Simulation summary

We ran r²SCAN on ZrTiN in Pmmn, orthorhombic and found that its bulk resistivity times mean free path along the axis where the product is largest is 19.9 ×10⁻¹⁶ Ω m².
We ran r2SCAN+U+rVV10 on RbMnBr₂Cl in R-3m, rhombohedral and found that its E_above_hull is 7 meV per atom and its crystallographic density Dx is 3.86 g/cm^3.
When the (1 1 0) facet of Mn₄FePtNi₄ in P4mm, tetragonal (film thickness 4.1 Å) is calculated with GGA-PBEsol, the surface energy σ is 2.06 J m⁻².
We ran r²SCAN on CoAg₃C₆N₆ in P-31m, trigonal and found that its lowest ω_opt(Γ) (< 0 if imaginary) is 41.21 1/cm, its ε∞ (isotropic average) is 3.252, its static refractive index n(0) averaged over directions is 1.803 and its optical anisotropy Δn (ne − no) is 0.138.
We ran r2SCAN + SOC on LiInO2 in I41/amd and found that its r2SCAN Eg w/ SOC is 2.55 eV. Experiment gives it a band gap of 4.0 eV (tetragonal, powder, UV-vis diffuse reflectance).
When In2ZrF6 in P-3m1 is calculated with r2SCAN+rVV10, the mh (∥ ab) is 0.23 m_0 and the hole mass parallel to the c-axis is 12 m_0.
When TaNb14Zn in P4/mmm is calculated with r²SCAN, the mean Bader basin volume V_Bader of Ta is 18.8 Å^3, the mean Bader basin volume V_Bader of Nb is 17.8 Å^3 and the mean Bader basin volume V_Bader of Zn is 17.5 Å^3.
We ran r2SCAN+rVV10 on rhombohedral GeSb₂Te₄(0001) covered by cubic KCl(100) and found that its ideal work of separation is 0.19 J m⁻², its d_min (film–substrate) is 3.63 angstrom and its interface dipole Δ is -0.30 eV.
When potassium cesium antimonide in Fm-3m, cubic is calculated with AFQMC on the volume (with the RPA's size correction and r2SCAN+rVV10's curve), the equilibrium volume V0 from auxiliary-field QMC is 38.98 A^3/atom and the AFQMC bulk modulus is 15 GPa.
We ran r2SCAN + SOC on holes in Ba₃MoO₆ in R-3, rhombohedral (remark: The holes are so heavy that they may hop rather than move in bands, which the calculation assumes) and found that its Seebeck coefficient at 600 K and a carrier concentration of 1e+18 cm⁻³ is 844 μV/K, its Seebeck coefficient at 600 K and a carrier concentration of 1e+19 cm⁻³ is 646 μV/K, its Seebeck coefficient at 600 K and a carrier concentration of 1e+20 cm⁻³ is 448 μV/K and its Seebeck coefficient at 600 K and a carrier concentration of 1e+21 cm⁻³ is 251 μV/K.
When Ti₃SiCN in P-3m1, trigonal is calculated with r²SCAN, the modulus of rigidity is 148 GPa, the tensile modulus is 358 GPa, the Poisson's ratio σ is 0.21, the crystallographic density Dx is 4.70 g/cm^3, the bulk modulus is 205 GPa and the A^U is 0.07.
When Mg₃Ga₉Al₂ in Immm, orthorhombic is calculated with r²SCAN, the 450 nm reflectance is 80 %, the 550 nm reflectance is 80 %, the 633 nm reflectance is 77 % and the 650 nm reflectance is 77 %.